r²SCAN+U gives cubic Rb₂HgMnF₆ in Fm-3m a volume of 17 Å³ per atom.
r²SCAN predicts that HeTi8 in P3m1 (no spin) has a volume of 16 Å³ per atom.
r²SCAN predicts that hexagonal Hf₂Fe₃P in P6₃/mmc has a volume of 14 Å³ per atom.
HSE06+D3 gives tetragonal lutetium oxyfluoride in P4/nmm a volume of 12 Å³ per atom.
r²SCAN gives orthorhombic La₅NiSn₂ in Fmmm a volume of 31 Å³ per atom.
r²SCAN+rVV10 predicts that orthorhombic Fr₄SnPo₂Se in Cmc2₁ has a volume of 53 Å³ per atom.
r²SCAN+rVV10 predicts that orthorhombic K₂LiYBi₂ in Pmc2₁ has a volume of 34 Å³ per atom.
r²SCAN gives orthorhombic CaHgGeO₄ in Cmcm a volume of 14 Å³ per atom.
GGA-PBE gives hexagonal SrPd₅ in P6/mmm a volume of 19 Å³ per atom. In experiments on it, the volume is 18.37 Å³/atom (diffraction).
GGA-PBE gives fluorite-type lead dioxide a volume of 13 Å³ per atom. Experimentally, PbO2 (P42/mnm) has a volume of 13.88 Å³/atom (diffraction).
MEAM (force field) gives rock-salt TiC in Fm-3m (+0.8% biaxial strain in the (110) plane) a volume of 11 Å³ per atom. As measured, unstrained TiC (Fm-3m) has a volume of 10.13 Å³/atom (diffraction).
GGA-PBE predicts that NaBaAs in P63/mmc has a volume of 31 Å³ per atom.
r²SCAN+D4 gives monoclinic (P₃N₃Br₂Cl₄)(Br₂) in Cm a volume of 26 Å³ per atom.
WC gives antifluorite potassium hexachloroplatinate a volume of 25 Å³ per atom. In the lab, it shows a volume of 24.95 Å³/atom (8 K, diffraction).
r²SCAN predicts that NaLiCuSb in F-43m has a volume of 18 Å³ per atom.
r²SCAN+rVV10 gives cubic Sc₂Rh₆C in Fm-3m a volume of 14 Å³ per atom.
HSE gives orthorhombic NaLi₂F₃ in Cmc2₁ a volume of 12 Å³ per atom.
RPBE gives trigonal BeZnSeTe in P3m1 a volume of 24 Å³ per atom.
r²SCAN gives CuS2 in Pa-3 a volume of 16 Å³ per atom. In experiments on it, the volume is 16.17 Å³/atom (diffraction).
r²SCAN predicts that nickeline (NiAs) in P63/mmc (at 8 GPa) has a volume of 13 Å³ per atom. As measured, NiAs (P63/mmc) at ambient pressure has a volume of 14.07 Å³/atom (diffraction).
MEAM (force field) predicts that aluminum (ε_[001] = -1%, uniaxial) has a volume of 16 Å³ per atom. When unstrained Al (Fm-3m) is measured, the volume is 16.41 Å³/atom (diffraction).
SevenNet-0 (machine-learned potential) gives B2 YZn in Pm-3m a volume of 23 Å³ per atom. As measured, it has a volume of 22.90 Å³/atom (diffraction).
r²SCAN predicts that MgTh2N2S2 in R-3m has a volume of 19 Å³ per atom.
PET-OMAD-S (machine-learned potential) gives aluminum arsenide (ε_[001] = -0.8%, uniaxial) a volume of 23 Å³ per atom. Experimentally, unstrained AlAs (F-43m) has a volume of 22.67 Å³/atom (diffraction).
rSCAN predicts that zinc selenide (ε_[001] = -2%, uniaxial) has a volume of 22 Å³ per atom. When unstrained ZnSe (F-43m) is measured, the volume is 22.55 Å³/atom (diffraction).
r²SCAN+U predicts that MnFe2HfO6 in R3 has a volume of 11 Å³ per atom.
GGA-PBEsol predicts that tetragonal PdTe₅ in P4/mmm has a volume of 28 Å³ per atom.
r²SCAN gives CuBO2 in R-3m a volume of 8 Å³ per atom.
r²SCAN predicts that tetragonal RbInS₂ in I4/mcm has a volume of 28 Å³ per atom. Measurements on RbInS2 (C2/c) find a volume of 29.33 Å³/atom (diffraction).
r²SCAN gives hexagonal NaLi₂Sb in P6₃mc a volume of 23 Å³ per atom.
HSE gives trigonal calcium magnesium nitride in P-3m1 a volume of 13 Å³ per atom.
rev-vdW-DF2 gives monoclinic thallium bismuth telluride in C2/m a volume of 36 Å³ per atom.